First-principles data

formula; space group; case; functional; result; lab value
Cu2MnAl-type Fe2CrGa; -; -; PBEsol; "maximum local moment m_max 1.07 μB; magnetisation μ_0M 0.26 T; absolute spin polarisation at the Fermi level 96 %; energy change from FM to the most stable non-FM ordering 7 meV per magnetic atom"; saturation moment per atom 0.65 μB (L2_1)
CsAgI3; #139; -; HSE06; calculated band-gap energy 0.0 eV; -
SnF2; P-421m; -; r²SCAN; magnetization M 0.0 Bohr magnetons per atom; -
TaWTi2; #216; -; PBEsol; "C12 153.9 GPa; C44 55.62 GPa; maximum local spin moment 0.102 μB; Drude plasma energy ħω_p averaged over directions 6.833 eV; orientation-averaged ρλ product 4.541 10⁻¹⁶ Ω m²; Poisson's ratio (Voigt–Reuss–Hill average) 0.375"; -
NbRh; P4/mmm; -; PET-OMAD-S (machine-learned potential); formation energy -0.4 eV per atom; -
Li2Fe2MoO5; #12; -; r2SCAN+U; "crystal density 5.18 g cm⁻³; energy relative to the most stable decomposition products 34 meV/atom"; -
Ta2Os; #63; -; PBE; average volume per atom 17 Å³ per atom; -
Na3BF6; #225; -; r2SCAN+rVV10; formation energy -2.8 eV per atom; -
MgNi(CN2)2; #58; -; r2SCAN+rVV10; magnetization M 0.0 Bohr magnetons per atom; -
Ga2SeS; #160; atomically thin sheet, thickness 1 layer; PBE+D3(BJ); cleavage energy 0.3 J/m^2; -
CsYMgTe3; #63; -; r²SCAN; formation energy -1.5 eV per atom; -
NaH2F2(BF4); C2; -; r2SCAN+rVV10; formation energy -2.6 eV per atom; -
NaLiCo2O4; #166; superlattice with 1/1 periodicity; PBEsol; "C33 227.5 GPa; C44 66.21 GPa; Poisson's ratio (Voigt–Reuss–Hill average) 0.256; longitudinal sound speed in the polycrystalline material 7.355 km/s; isotropic aggregate V_S 4.214 km/s; θ_D from elastic constants 680.1 K"; -
Zr2TiN3; #164; -; r²SCAN; "crystal density 6.71 g cm⁻³; energy relative to the most stable decomposition products 43 meV/atom; total DOS at the Fermi energy 0.35 per eV per atom"; -
GaBNP; #156; biaxial ε_∥ = -3%, (0001) plane; PBEsol; "C13 67.27 GPa; C33 487.9 GPa; C44 85.14 GPa; energy difference ΔE with respect to the unstrained lattice 30.16 meV/atom; mean in-plane normal stress in the tension-positive convention -14.33 GPa; Poisson's ratio (Voigt–Reuss–Hill average) 0.242"; -
alpha-lithium antimonide; -; -; BLYP+D3(BJ); calculated smallest valence-to-conduction band gap at the same k-point 2.148 eV; Li3Sb (Fm-3m): smallest direct gap 3.1 eV (film, optical)
Sr8Al12O21Te2; Cm; -; r2SCAN with independent particles and HSE06's gap, at 589 nm; "refractive-index anisotropy Δn at 589 nm (when below the direct energy gap) 0.058; index of refraction at λ = 589 nm (if hν is below the direct bandgap) 1.88"; -
MgAgAs-type hafnium nickel tin; -; biaxial ε_∥ = +1.2%, (001) plane; PBEsol; "lowest zone-center optical phonon frequency (negative if imaginary) 163.5 1/cm; directionally averaged lattice thermal conductivity κ_L at 300 K 16.61 W m-1 K-1; κ_lat ⊥ c at 300 K 16.06 W m-1 K-1; lattice thermal conductivity κ_L along c at 300 K 17.70 W m-1 K-1; mean phonon thermal conductivity κ_ph at 300 K, excluding phonon-isotope scattering 17.27 W m-1 K-1"; "unstrained HfNiSn (F-43m): thermal conductivity 12 W/(m K) (300 K); unstrained HfNiSn (half-Heusler, F-43m): thermal conductivity 6.7 W/(m K) (298 K)"
Ru3Nb3Te8; #146; -; r2SCAN+rVV10; "crystal density 7.33 g cm⁻³; energy relative to the most stable decomposition products 83 meV/atom; cohesive energy (E_coh) 4.70 eV per atom; total DOS at the Fermi energy 0.61 per eV per atom"; -
Ga2PAs; #115; -; PBEsol; "G_H 48.05 GPa; VRH Young's modulus 119.3 GPa; C11 149.8 GPa; C12 26.36 GPa; C13 54.65 GPa"; -
MgCdPb2O4; P4mm; -; PBEsol; calculated band-gap energy 1.0 eV; -
K2Pb2S3; P2/c; -; r²SCAN; magnetization M 0.0 Bohr magnetons per atom; -
CdMgSSe; #156; -; PBE; average volume per atom 26 Å³ per atom; -
RbCd4Sb3; #123; -; r2SCAN+rVV10; magnetization M 0.0 Bohr magnetons per atom; -